Calculated properties

Task: estimate the PET-OMAD-S (machine-learned potential) result for Mo6PtRh in Pm-3.
Answer: softest optical mode frequency at q = 0 (negative if unstable) 95.41 cm^-1, mean coefficient of linear thermal expansion at T = 300 K 7.584 ppm/K, average Grüneisen parameter at 300 K 2.309, C_p(300 K) 192.32 J/(mol K) and S at 298.15 K 272.16 J/(mol K)

Q: What does PET-OMAD-S (machine-learned potential) give for ordered Ga0.5Al0.5As in P21/m, no. 11?
A: The softest optical mode frequency at q = 0 (negative if unstable) is 34.52 cm^-1, the mean coefficient of linear thermal expansion at T = 300 K is 5.038 ppm/K, the average Grüneisen parameter at 300 K is 0.555, the C_p(300 K) is 45.94 J/(mol K) and the S at 298.15 K is 64.24 J/(mol K).

Task: estimate the GGA-PBEsol result for LuSbO4 in Cmmm.
Answer: softest optical mode frequency at q = 0 (negative if unstable) 102.9 cm^-1, mean coefficient of linear thermal expansion at T = 300 K 2.991 ppm/K, average Grüneisen parameter at 300 K 0.627, C_p(300 K) 115.44 J/(mol K) and S at 298.15 K 122.34 J/(mol K)

Task: estimate the r²SCAN result for Sc5YN6 in P-3m1.
Answer: softest optical mode frequency at q = 0 (negative if unstable) 101.1 cm^-1, mean coefficient of linear thermal expansion at T = 300 K 8.006 ppm/K, average Grüneisen parameter at 300 K 1.819, C_p(300 K) 235.0 J/(mol K) and S at 298.15 K 206.3 J/(mol K)

Task: estimate the PET-OMAD-S (machine-learned potential) result for Sc3In2N5 in Immm.
Answer: softest optical mode frequency at q = 0 (negative if unstable) 111.0 cm^-1, mean coefficient of linear thermal expansion at T = 300 K 10.09 ppm/K, average Grüneisen parameter at 300 K 2.018, C_p(300 K) 203.6 J/(mol K) and S at 298.15 K 196.1 J/(mol K)

Q: What does GGA-PBEsol give for Ru6MoTi in P4/mmm, no. 123?
A: The softest optical mode frequency at q = 0 (negative if unstable) is 126.8 cm^-1, the mean coefficient of linear thermal expansion at T = 300 K is 8.111 ppm/K, the average Grüneisen parameter at 300 K is 2.469, the C_p(300 K) is 199.04 J/(mol K) and the S at 298.15 K is 265.44 J/(mol K).

Task: estimate the r²SCAN result for TaTi2Sb in P4/mmm, no. 123.
Answer: softest optical mode frequency at q = 0 (negative if unstable) 125.2 cm^-1, mean coefficient of linear thermal expansion at T = 300 K 8.374 ppm/K, CTE perpendicular to c at 300 K 8.650 ppm/K, linear expansion coefficient α_∥c at 300 K 7.823 ppm/K, average Grüneisen parameter at 300 K 1.667 and C_p(300 K) 96.48 J/(mol K)

Q: What does PET-OMAD-S (machine-learned potential) give for In2Sc2YN5 in C2/m, no. 12?
A: The softest optical mode frequency at q = 0 (negative if unstable) is 117.5 cm^-1, the mean coefficient of linear thermal expansion at T = 300 K is 9.919 ppm/K, the average Grüneisen parameter at 300 K is 1.937, the C_p(300 K) is 206.8 J/(mol K) and the S at 298.15 K is 208.3 J/(mol K).

Q: What does GGA-PBEsol give for ordered Hf0.5Zr0.5C in P4/mmm, no. 123?
A: The softest optical mode frequency at q = 0 (negative if unstable) is 185.3 cm^-1, the mean coefficient of linear thermal expansion at T = 300 K is 5.419 ppm/K, the CTE perpendicular to c at 300 K is 5.399 ppm/K, the linear expansion coefficient α_∥c at 300 K is 5.459 ppm/K, the average Grüneisen parameter at 300 K is 1.596 and the C_p(300 K) is 37.88 J/(mol K).

Task: estimate the GGA-PBEsol result for MgBa2SeO6 in Fm-3m, no. 225.
Answer: softest optical mode frequency at q = 0 (negative if unstable) 134.9 cm^-1, mean coefficient of linear thermal expansion at T = 300 K 12.44 ppm/K, average Grüneisen parameter at 300 K 1.817, C_p(300 K) 204.4 J/(mol K), S at 298.15 K 206.3 J/(mol K) and birefringence n_∥ − n_⊥ relative to the optic axis 0.000

Task: estimate the r²SCAN result for CSi4 in C2/m, no. 12.
Answer: softest optical mode frequency at q = 0 (negative if unstable) 120.6 cm^-1, mean coefficient of linear thermal expansion at T = 300 K 2.394 ppm/K, average Grüneisen parameter at 300 K 0.454, C_p(300 K) 90.25 J/(mol K) and S at 298.15 K 77.70 J/(mol K)

Q: What does PET-OMAD-S (machine-learned potential) give for PdPtZr2Si2 in Pmn21, no. 31?
A: The softest optical mode frequency at q = 0 (negative if unstable) is 91.51 cm^-1, the mean coefficient of linear thermal expansion at T = 300 K is 8.766 ppm/K, the average Grüneisen parameter at 300 K is 1.883, the C_p(300 K) is 137.76 J/(mol K) and the S at 298.15 K is 173.46 J/(mol K).

Task: estimate the GGA-PBEsol result for InPd3 in Pm-3m, no. 221.
Answer: softest optical mode frequency at q = 0 (negative if unstable) 125.4 cm^-1, mean coefficient of linear thermal expansion at T = 300 K 12.03 ppm/K, average Grüneisen parameter at 300 K 2.399, C_p(300 K) 100.76 J/(mol K) and S at 298.15 K 153.32 J/(mol K)

Task: estimate the GGA-PBEsol result for Ru6NbTi in P4/mmm, no. 123.
Answer: softest optical mode frequency at q = 0 (negative if unstable) 118.8 cm^-1, mean coefficient of linear thermal expansion at T = 300 K 8.576 ppm/K, average Grüneisen parameter at 300 K 2.534, C_p(300 K) 200.16 J/(mol K) and S at 298.15 K 274.00 J/(mol K)

Q: What does PET-OMAD-S (machine-learned potential) give for ordered BaS0.5Te0.5 in R-3m, no. 166?
A: The softest optical mode frequency at q = 0 (negative if unstable) is 71.03 cm^-1, the mean coefficient of linear thermal expansion at T = 300 K is 15.76 ppm/K, the average Grüneisen parameter at 300 K is 1.562, the C_p(300 K) is 49.86 J/(mol K) and the S at 298.15 K is 90.80 J/(mol K).

Q: What does GGA-PBEsol give for SrF2 in Pnma?
A: The softest optical mode frequency at q = 0 (negative if unstable) is 54.40 cm^-1, the mean coefficient of linear thermal expansion at T = 300 K is 21.37 ppm/K, the average Grüneisen parameter at 300 K is 1.735, the C_p(300 K) is 70.26 J/(mol K) and the S at 298.15 K is 85.83 J/(mol K).
Experiment gives SrF2 (Fm-3m) a Grüneisen parameter of 1.62 (298 K, from thermal expansion, thermal and elastic data), a heat capacity of 69.9 J/(mol K) (polycrystal, cast) and a standard entropy of 82.13 J/(mol K) (298 K). Experiment gives SrF2 (fluorite, Fm-3m) a linear thermal expansion coefficient of 18.4 10⁻⁶/K (300 K).

Q: What does PET-OMAD-S (machine-learned potential) give for AlAgSiTe4 in I-4, no. 82?
A: The softest optical mode frequency at q = 0 (negative if unstable) is 45.07 cm^-1, the mean coefficient of linear thermal expansion at T = 300 K is 10.09 ppm/K, the average Grüneisen parameter at 300 K is 0.742, the C_p(300 K) is 164.85 J/(mol K) and the S at 298.15 K is 283.08 J/(mol K).

Task: estimate the PET-OMAD-S (machine-learned potential) result for Al5InN6 in P31m, no. 157.
Answer: softest optical mode frequency at q = 0 (negative if unstable) 166.2 cm^-1, mean coefficient of linear thermal expansion at T = 300 K 3.288 ppm/K, average Grüneisen parameter at 300 K 0.760, C_p(300 K) 194.8 J/(mol K) and S at 298.15 K 148.6 J/(mol K)

Q: What does PET-OMAD-S (machine-learned potential) give for Hf3SnO8 in P-43m?
A: The softest optical mode frequency at q = 0 (negative if unstable) is 107.3 cm^-1, the mean coefficient of linear thermal expansion at T = 300 K is 7.511 ppm/K, the average Grüneisen parameter at 300 K is 1.725, the C_p(300 K) is 232.3 J/(mol K) and the S at 298.15 K is 241.2 J/(mol K).
Measurements on Hf3SnO8 (alloy, Pbcn) find a linear thermal expansion coefficient of 4 10⁻⁶/K (303 to 1073 K, approximate mean over 30 to 800 degC).

Q: What does PET-OMAD-S (machine-learned potential) give for Al2AsSb in R3m?
A: The softest optical mode frequency at q = 0 (negative if unstable) is 58.94 cm^-1, the mean coefficient of linear thermal expansion at T = 300 K is 3.758 ppm/K, the CTE perpendicular to c at 300 K is 4.222 ppm/K, the linear expansion coefficient α_∥c at 300 K is 2.831 ppm/K, the average Grüneisen parameter at 300 K is 0.443 and the C_p(300 K) is 90.24 J/(mol K).

Q: What does r²SCAN give for CaMgSi in Pnma?
A: The softest optical mode frequency at q = 0 (negative if unstable) is 125.5 cm^-1, the mean coefficient of linear thermal expansion at T = 300 K is 14.18 ppm/K, the average Grüneisen parameter at 300 K is 1.367, the C_p(300 K) is 69.81 J/(mol K) and the S at 298.15 K is 82.38 J/(mol K).

Q: What does r²SCAN give for ZrS2 in C2/m, no. 12?
A: The softest optical mode frequency at q = 0 (negative if unstable) is 70.97 cm^-1, the mean coefficient of linear thermal expansion at T = 300 K is 10.21 ppm/K, the average Grüneisen parameter at 300 K is 0.824, the C_p(300 K) is 68.58 J/(mol K) and the S at 298.15 K is 90.06 J/(mol K).
When ZrS2 (P-3m1) is measured, the linear thermal expansion coefficient is 11.7 10⁻⁶/K (300 to 1273 K), the heat capacity is 68.8 J/(mol K) (298 K) and the standard entropy is 18.7 cal/(mol K) (298 K).

Q: What does GGA-PBEsol give for In2CdS4 in I-4, no. 82?
A: The softest optical mode frequency at q = 0 (negative if unstable) is 71.07 cm^-1, the mean coefficient of linear thermal expansion at T = 300 K is 8.301 ppm/K, the average Grüneisen parameter at 300 K is 0.495, the C_p(300 K) is 161.07 J/(mol K) and the S at 298.15 K is 240.52 J/(mol K).
As measured, In2CdS4 (Fd-3m) has a heat capacity of 166.8 J/(mol K) (300 K). As measured, In2CdS4 (spinel, Fd-3m) has a linear thermal expansion coefficient of 8.4 10⁻⁶/K (298 K) and a standard entropy of 242.1 J/(mol K) (298 K, heat capacity integration).

Q: What does PET-OMAD-S (machine-learned potential) give for Ag2S in P212121, no. 19?
A: The softest optical mode frequency at q = 0 (negative if unstable) is 40.81 cm^-1, the mean coefficient of linear thermal expansion at T = 300 K is 23.22 ppm/K, the average Grüneisen parameter at 300 K is 2.721, the C_p(300 K) is 76.08 J/(mol K) and the S at 298.15 K is 128.67 J/(mol K).
When Ag2S (phase not stated) is measured, the standard entropy is 150.6 J/(mol K) (high-temperature cubic form). When Ag2S (α) is measured, the heat capacity is 76.53 J/(mol K) (298 K). When Ag2S (α, monoclinic, P21/c) is measured, the linear thermal expansion coefficient is 14 10⁻⁶/K.